Simulation summary

crystal & space group & system & functional & remark & result & measured \\
\hline
2H-tungsten disulfide & - & - & rev-vdW-DF2 & - & lowest zone-center optical phonon frequency (negative if imaginary) 26.43 1/cm; isotropic average of the lattice thermal conductivity tensor at room temperature 126.0 W/m-K; κ$_{lat}$ ⊥ c at room temperature 187.5 W/m-K; κ$_L$,c(300 K) 2.954 W/m-K; lattice thermal conductivity (κ$_{xx}$ + κ$_{yy}$ + κ$_{zz}$)/3 at room temperature with one isotope per element 176.2 W/m-K & thermal conductivity 53 W/(m K) (bilayer), thermal conductivity 124 W/(m K) (in the basal plane, 295 K), thermal conductivity 2.9 W/(m K) (along c, 295 K, frequency-domain thermoreflectance) \\
CdHgSe$_8$Si$_2$Tl$_4$ & No. 111 & - & PBEsol & - & lowest zone-center optical phonon frequency (negative if imaginary) 12.83 1/cm; onset of the high-absorption region (α ≥ 10/μm) 1.885 eV; power reflection coefficient at 589 nm 37.88 %; 589 nm refractive index 3.966; 193 nm refractive index 1.685; optical extinction coefficient at a wavelength of 193 nm 2.074 & - \\
Co$_3$Hf$_2$Ir & No. 166 & - & r2SCAN & doubtful: the cells may be in different spin or electronic states, so their differences needn't come from the stated change & lowest zone-center optical phonon frequency (negative if imaginary) 89.66 1/cm & - \\
Cd$_2$Sb$_2$Yb & No. 164 & - & MACE-MPA-0 (machine-learned potential) & - & lowest zone-center optical phonon frequency (negative if imaginary) 44.57 1/cm & - \\
In2Al2P3As & R3m & - & PET-OMAD-S (machine-learned potential) & - & lowest zone-center optical phonon frequency (negative if imaginary) 38.59 1/cm & - \\
ErNaO$_2$ & No. 141 & - & SevenNet-l3i5 (machine-learned potential) & - & lowest zone-center optical phonon frequency (negative if imaginary) 74.34 1/cm & - \\
AgCdY$_2$ & No. 123 & +2.4% biaxial strain in (001), no Poisson relaxation & HSE06 & - & lowest zone-center optical phonon frequency (negative if imaginary) 66.01 1/cm & - \\
γ′-trinickel aluminide & No. 221 & under biaxial strain of +3.6% in the (110) plane & SevenNet-l3i5 (machine-learned potential) & - & lowest zone-center optical phonon frequency (negative if imaginary) 164.3 1/cm & - \\
IrRbS$_2$ & No. 166 & constrained to the KIrS$_2$ lattice & r²SCAN+D3(BJ)-ATM & - & lowest zone-center optical phonon frequency (negative if imaginary) 96.36 1/cm; ⟨ε$_∞$⟩ 8.129; n$_{avg}$ (long-wavelength limit, mean over directions) 2.851 & - \\
zinc gallium telluride & No. 111 & - & HSE06 & - & lowest zone-center optical phonon frequency (negative if imaginary) 58.08 1/cm & - \\
Ba$_2$CoHgO$_4$ & No. 10 & - & PBEsol & - & lowest zone-center optical phonon frequency (negative if imaginary) 13.09 1/cm & - \\
Cu$_2$Ta & No. 191 & - & MACE-MPA-0 (machine-learned potential) & - & lowest zone-center optical phonon frequency (negative if imaginary) 86.66 1/cm & - \\
Al$_2$As$_2$GaP & No. 8 & - & r2SCAN & - & lowest zone-center optical phonon frequency (negative if imaginary) 93.88 1/cm; isotropic average of the lattice thermal conductivity tensor at room temperature 35.50 W/m-K; lattice thermal conductivity (κ$_{xx}$ + κ$_{yy}$ + κ$_{zz}$)/3 at room temperature with one isotope per element 36.04 W/m-K & - \\
As$_2$Ga$_4$NP & No. 121 & - & PBEsol & - & lowest zone-center optical phonon frequency (negative if imaginary) 92.36 1/cm; isotropic average of the lattice thermal conductivity tensor at room temperature 26.06 W/m-K; κ$_{lat}$ ⊥ c at room temperature 27.11 W/m-K; κ$_L$,c(300 K) 23.98 W/m-K; lattice thermal conductivity (κ$_{xx}$ + κ$_{yy}$ + κ$_{zz}$)/3 at room temperature with one isotope per element 26.60 W/m-K & - \\
CuLa$_2$Pd & No. 225 & - & MACE-MPA-0 (machine-learned potential) & - & lowest zone-center optical phonon frequency (negative if imaginary) 31.13 1/cm & - \\
Au$_2$Ni & No. 139 & - & HSE06 & - & lowest zone-center optical phonon frequency (negative if imaginary) 92.85 1/cm & - \\